1. tetragonal Ba2Pd3Sn4Ge [P-4m2, tetragonal]: r2SCAN meta-GGA unscreened plasma energy of free electrons 3.79 eV, least unscreened plasma energy over polarisations 1.82 eV, lowest plasmon 11.58 eV, plasmonic quality −ε1/ε2 at 633 nm 0.64, sunlight absorbed by an opaque piece 39 %, daylight through a 10 nm film 40 %
2. rhombohedral CdY2SiO6 [R-3, rhombohedral], lattice fixed to that of CdLa2SiO6: EV93 calculated smallest direct gap 3.981 eV
3. Na5H7Se4O18 [P-1], electrons: r²SCAN+SOC highest power factor over relaxation time (300 K) 3.2 ×10¹⁰ W/(m K² s), highest power factor over relaxation time (600 K) 8.6 ×10¹⁰ W/(m K² s), highest power factor over relaxation time (900 K) 14 ×10¹⁰ W/(m K² s)
4. trigonal Sr3CoRu2O9 [P-3m1, trigonal]: r²SCAN+U mean Bader charge (Sr) 1.65 e, mean Bader charge (Co) 1.51 e, mean Bader charge (Ru) 2.10 e, mean Bader charge (O) -1.18 e
5. monoclinic ZrO(SeO3) [P21/c, monoclinic], without spin polarization: r²SCAN+rVV10 calculated least direct gap 3.90 eV
6. YMgPt2Sb2 [P-4m2]: DFT (PBEsol) volume 22 Å³/atom
7. Pt5Al [Cmmm]: r2SCAN meta-GGA states at Fermi level with spin-orbit coupling 0.83 per eV per atom, cohesive energy with spin-orbit coupling 5.36 eV/atom
8. B32 LiZn: r2SCAN meta-GGA volume 14 Å³/atom; vs measured: volume = 15.14 Å³/atom (diffraction)
9. tetragonal Ba4SrAu2O8 [I4/mmm, tetragonal], conduction electrons: HSE06+SOC Seebeck coefficient at 900 K (doping 1e+18 per cm³) -629 μV/K, Seebeck coefficient at 900 K (doping 1e+19 per cm³) -431 μV/K, Seebeck coefficient at 900 K (doping 1e+20 per cm³) -241 μV/K, Seebeck coefficient at 900 K (doping 1e+21 per cm³) -94 μV/K
10. tetragonal Ho3Pt2 [P4/mbm, tetragonal], (101) facet: r2SCAN meta-GGA work function 3.1 eV
11. BaNi2Ge2O7 [I4/mmm]: DFT (PBEsol) (remark: not the ground state) elastic constant C13 117.6 GPa, elastic constant C33 315.8 GPa, elastic constant C44 84.39 GPa, largest spin moment on one atom 1.476 μB, Poisson's ratio (Hill average) 0.280, longitudinal speed of sound in a polycrystal 6.651 km/s
12. monoclinic ordered AgGa2.5Al2.5 [C2/m, monoclinic]: r2SCAN meta-GGA permittivity at 633 nm (ε1) -48, permittivity at 633 nm (ε2) 29
13. monoclinic Si6CSn5 [C2, monoclinic]: DFT (PBEsol) energy of formation 0.3 eV/atom
14. monoclinic Rb3Y2PuO6 [C2/m, monoclinic]: r²SCAN+U field gradient Vzz (Y) 8.44 ×10²¹ V/m², field gradient's asymmetry (Y) 0.04
15. tetragonal AgCuAl2Te4 [I-42m, tetragonal]: r²SCAN+SOC (remark: The undoped crystal's own electrons and holes change the coefficient by 10 μV/K or more up to 10¹⁸ per cm³ at 900 K, and the second set's often at heavier doping and lower temperature too. Those values hang on the gap, and on giving electrons and holes the same relaxation time. r2SCAN usually makes a gap too narrow. HSE06 gives these bands a gap of 1.30 eV) undoped conductivity over relaxation time (600 K) 0.00049 ×10¹⁸ per Ω m s, undoped conductivity over relaxation time (900 K) 0.020 ×10¹⁸ per Ω m s
16. monoclinic BiScHf2O8 [P2, monoclinic]: DFT (PBEsol) shear modulus 61 GPa, Young's modulus 160 GPa
17. monoclinic ordered Sn0.4Ge0.6Te [Cm, monoclinic], neutral interstitial Cu, 40-atom supercell, elemental reference states: r2SCAN meta-GGA defect formation energy 1.3 eV
18. monoclinic CsInNpSe3 [P21/m, monoclinic]: r²SCAN+rVV10 electrons per atom (filled shells, Np 5f) 4.1, band centre from the Fermi level (filled shells, Np 5f) -1.00 eV, electrons per atom (filled shells, Se 4p) 4.6, band centre from the Fermi level (filled shells, Se 4p) -2.72 eV
19. monoclinic Y(CN2)F [P21/m, monoclinic], N on the F site, in equilibrium with the competing phases the host would decompose into: r²SCAN with HSE06 band edges formation energy with Fermi level at valence band top (charge +2) 1.70 eV, formation energy with Fermi level at valence band top (charge +1) 1.82 eV, formation energy with Fermi level at valence band top (charge 0) 3.21 eV, formation energy with Fermi level at valence band top (charge -1) 5.63 eV, formation energy with Fermi level at valence band top (charge -2) 8.36 eV
20. TlPuV2O8 [C2/m]: r²SCAN+U volume 18 Å³/atom
21. hexagonal MnAl6Pb2 [P-62m, hexagonal]: r²SCAN+rVV10 density of states within about 0.2 eV of the Fermi level 0.342 states/eV per atom, spin polarisation near the Fermi level -24.75 %, largest spin moment on one atom 1.431 μB
22. tetragonal FeWO4Cl [P4/nmm, tetragonal], neutral Cl self-interstitial, 28-atom supercell, elemental reference states: r²SCAN+rVV10 (remark: not the ground state) defect formation energy 2.0 eV
23. tetragonal Nb4Ir5Al [P4/mmm, tetragonal]: r2SCAN meta-GGA mean Bader charge (Nb) 1.25 e, mean Bader charge (Ir) -1.45 e, mean Bader charge (Al) 2.26 e
24. tetragonal Rh2Ir [I4/mmm, tetragonal]: r2SCAN meta-GGA states at the Fermi level per eV per atom of its element (Rh 4d) 0.98, states at the Fermi level per eV per atom of its element (Ir 5d) 1.03
25. hexagonal CsBeSb [P-6m2, hexagonal]: PET-OMAD-S (machine-learned potential) lowest optical phonon at the zone centre (negative if imaginary) 60.11 cm⁻¹
26. ε-tricopper antimonide [Pmmn, orthorhombic], neutral vacancy on the Cu sublattice, 2a site (0.25, 0.25, 0.22), Cu-rich conditions: r2SCAN meta-GGA unrelaxed formation energy -0.13 eV, change of net moment 0.0 μB
27. orthorhombic V6Mo5Si [Immm, orthorhombic]: r2SCAN meta-GGA width of hyperbolic range 0.00 eV, mean interband ε2 from 800 to 2500 nm 66
28. C12H14ClNO2S [P-1]: r²SCAN+rVV10 hole mass (at 20° from b) 6.5 m_e, hole mass (at 22° from the normal to the bc plane) 32 m_e
29. K2HOCl [P21/m], (010) surface, 8.3 Å film: r²SCAN+D3(BJ) surface electron affinity 0.8 eV
30. tetragonal Mg2Ru2Ga [P4/mbm, tetragonal]: r2SCAN meta-GGA Curie temperature 362 K, mean field temperature 675 K, Curie Weiss temperature 675 K, magnon bandwidth 787 meV
31. Nb2VFe [P4/mmm]: r2SCAN meta-GGA interband ε2 (0.5 eV) 122, interband ε2 (0.75 eV) 77, interband ε2 (1 eV) 46, interband ε2 (1.25 eV) 41, interband ε2 (1.5 eV) 35, interband ε2 (2 eV) 30
32. tetragonal RuIn3 [P42/mnm, tetragonal], (110) biaxial strain, ε = +0.75%: EV93 calculated band gap 0.3 eV